Computed values

compound  symmetry  theory  result  lab value
CoO2  No. 12  r2SCAN+U  maximum sphere-projected spin moment 0.72 μ_B  -
YTiAs  No. 139  DFT (r2SCAN)  maximum sphere-projected spin moment 1.00 μ_B  -
YbFeON  No. 29  DFT (r2SCAN)  maximum sphere-projected spin moment 3.13 μ_B; average spin splitting in the highest 1 eV of occupied states 0.002 eV; mean spin splitting ⟨ΔEs⟩ of the empty bands (lowest 1 eV) 0.009 eV; min E(other magnetic orders) − min E(altermagnetic orders) 8.1 meV per magnetic atom  -
NiHfF6  No. 148  r2SCAN+U  maximum sphere-projected spin moment 1.77 μ_B  -
Mn5Co2  No. 166  DFT (r2SCAN)  maximum sphere-projected spin moment 3.48 μ_B  -
Ni2RhIr  I-4m2  DFT (r2SCAN)  maximum sphere-projected spin moment 0.40 μ_B  -
WCrCo2  No. 123  DFT (r2SCAN)  maximum sphere-projected spin moment 1.46 μ_B; min E(other magnetic orders) − min E(altermagnetic orders) -4.8 meV per magnetic atom  -
SrLaCoMnO6  No. 8  r2SCAN+U  maximum sphere-projected spin moment 2.91 μ_B  -
VNi4Ge  No. 12  DFT (r2SCAN)  maximum sphere-projected spin moment 0.29 μ_B  -
La7Fe2Zn  P4/mbm  DFT (r2SCAN)  maximum sphere-projected spin moment 2.51 μ_B; min E(other magnetic orders) − min E(altermagnetic orders) -69 meV per magnetic atom  -
Sc2HfTiAs4  No. 10  DFT (r2SCAN)  maximum sphere-projected spin moment 0.64 μ_B  -
C2H8Co3O10S2  No. 14  r2SCAN+rVV10  maximum sphere-projected spin moment 2.53 μ_B; average spin splitting in the highest 1 eV of occupied states 0.005 eV; mean spin splitting ⟨ΔEs⟩ of the empty bands (lowest 1 eV) 0.004 eV; min E(other magnetic orders) − min E(altermagnetic orders) 0.0 meV per magnetic atom  -
tetragonal USi2  -  DFT (r2SCAN)  maximum sphere-projected spin moment 2.15 μ_B  -
Gd3(BO3)S3  No. 2  DFT (r2SCAN)  maximum sphere-projected spin moment 6.92 μ_B  -
Li3UTe4  No. 13  r2SCAN+rVV10  maximum sphere-projected spin moment 1.73 μ_B  -
YIrF7  No. 14  DFT (r2SCAN)  maximum sphere-projected spin moment 0.50 μ_B; min E(other magnetic orders) − min E(altermagnetic orders) -2.1 meV per magnetic atom  -
Mn3WO6  No. 148  r2SCAN+U  maximum sphere-projected spin moment 4.14 μ_B  Mn3WO6 (Ni3TeO6-type, R3): ordered moment = 4.2 μB (for Mn, 5 K, neutron powder diffraction)
NbV4Mn5  No. 123  DFT (r2SCAN)  maximum sphere-projected spin moment 2.97 μ_B  -
HfTi2Al2  No. 127  DFT (r2SCAN)  maximum sphere-projected spin moment 0.85 μ_B  -
Ti6CoZn5  No. 71  DFT (r2SCAN)  maximum sphere-projected spin moment 1.63 μ_B  -
Ti6CoIr5  No. 65  DFT (r2SCAN)  maximum sphere-projected spin moment 1.67 μ_B  -
KLiCuF6  No. 12  DFT (r2SCAN)  maximum sphere-projected spin moment 0.57 μ_B; min E(other magnetic orders) − min E(altermagnetic orders) -0.2 meV per magnetic atom  -
Cs2Zn2F7  Cmmm  DFT (r2SCAN)  maximum sphere-projected spin moment 0.17 μ_B  -
MnMoN2  No. 194  DFT (r2SCAN)  maximum sphere-projected spin moment 3.92 μ_B; min E(other magnetic orders) − min E(altermagnetic orders) -148 meV per magnetic atom  -
Sr2Mn2OSe2F2  No. 139  DFT (r2SCAN)  maximum sphere-projected spin moment 3.94 μ_B; average spin splitting in the highest 1 eV of occupied states 0.528 eV; mean spin splitting ⟨ΔEs⟩ of the empty bands (lowest 1 eV) 0.24 eV  -
La2CoCuN  No. 123  DFT (r2SCAN)  maximum sphere-projected spin moment 1.42 μ_B  -
FeCl3  No. 149  r2SCAN+U+rVV10  maximum sphere-projected spin moment 4.06 μ_B  FeCl3 (R-3): ordered moment = 4.3 μB (for Fe, 4.2 K)
C16H18Cu3N2O18P4  No. 2  r2SCAN+rVV10  maximum sphere-projected spin moment 0.71 μ_B  -
TiSn2V2S6  No. 12  DFT (r2SCAN)  maximum sphere-projected spin moment 1.76 μ_B  -
Ba2GaTiSe5  Cmc21  r2SCAN+rVV10  maximum sphere-projected spin moment 0.85 μ_B; average spin splitting in the highest 1 eV of occupied states 0.001 eV; mean spin splitting ⟨ΔEs⟩ of the empty bands (lowest 1 eV) 0.006 eV; min E(other magnetic orders) − min E(altermagnetic orders) -0.1 meV per magnetic atom  -
Ba3LaAl2O8  No. 13  DFT (r2SCAN)  maximum sphere-projected spin moment 0.40 μ_B  -
Mg2CoWO6  No. 14  r2SCAN+U  maximum sphere-projected spin moment 2.56 μ_B; min E(other magnetic orders) − min E(altermagnetic orders) -4.8 meV per magnetic atom  -